Simulation summary

r2SCAN predicts that ilmenite NbLiO₃ ((112̄0)-plane biaxial strain: +2%, cell clamped out of plane) (remark: without LO-TO splitting) has a highest zone-center phonon of 781 cm-1. Experimentally, unstrained NbLiO3 (R-3) has a highest zone-centre phonon of 738 cm⁻¹ (powder, Raman scattering).
SevenNet-0 (machine-learned potential) gives Sr3PdP4 (Immm) (remark: without LO-TO splitting) a highest zone-center phonon of 387 cm-1.
r2SCAN gives CdInPS (R3m) (remark: without LO-TO splitting) a highest zone-center phonon of 316 cm-1.
r2SCAN predicts that Ca3BN3 (P4/mmm) (remark: without LO-TO splitting) has a highest zone-center phonon of 1724 cm-1.
HSE06 predicts that BiInCdMg (Pmmm) (uniaxial [001] strain of -2.4%) (remark: without LO-TO splitting) has a highest zone-center phonon of 166 cm-1.
r2SCAN gives Rb₃Sn₂S₂O₈Cl₃ (C2/m) (remark: without LO-TO splitting) a highest zone-center phonon of 1241 cm-1.
PBEsol gives Ag₂Au₄Ca (I4/mmm) (remark: without LO-TO splitting) a highest zone-center phonon of 225 cm-1.
r2SCAN+U gives Nb₂SnCoO₈ (C2/m) (remark: without LO-TO splitting) a highest zone-center phonon of 807 cm-1.
PBEsol gives ZnPtSc (P6̄2m) (remark: without LO-TO splitting) a highest zone-center phonon of 231 cm-1.
r2SCAN gives L21 AlCuAu₂ (remark: without LO-TO splitting) a highest zone-center phonon of 221 cm-1.
r2SCAN gives Sn₂GeSi (R3m) (remark: without LO-TO splitting) a highest zone-center phonon of 368 cm-1.
PBEsol gives InAuAt₄ (I4̄) (remark: without LO-TO splitting) a highest zone-center phonon of 148 cm-1.
PBEsol gives Sn₄Au₃Co (P3̄m1) (remark: without LO-TO splitting) a highest zone-center phonon of 236 cm-1.
PBEsol predicts that InYSSe (R3m) (remark: without LO-TO splitting) has a highest zone-center phonon of 237 cm-1.
PBEsol gives Sn₂Hg₂Sr (I4/mmm) (remark: without LO-TO splitting) a highest zone-center phonon of 142 cm-1.
r2SCAN gives ScAg₂YSe₄ (P2/m) (remark: has imaginary modes; without LO-TO splitting) a highest zone-center phonon of 232 cm-1.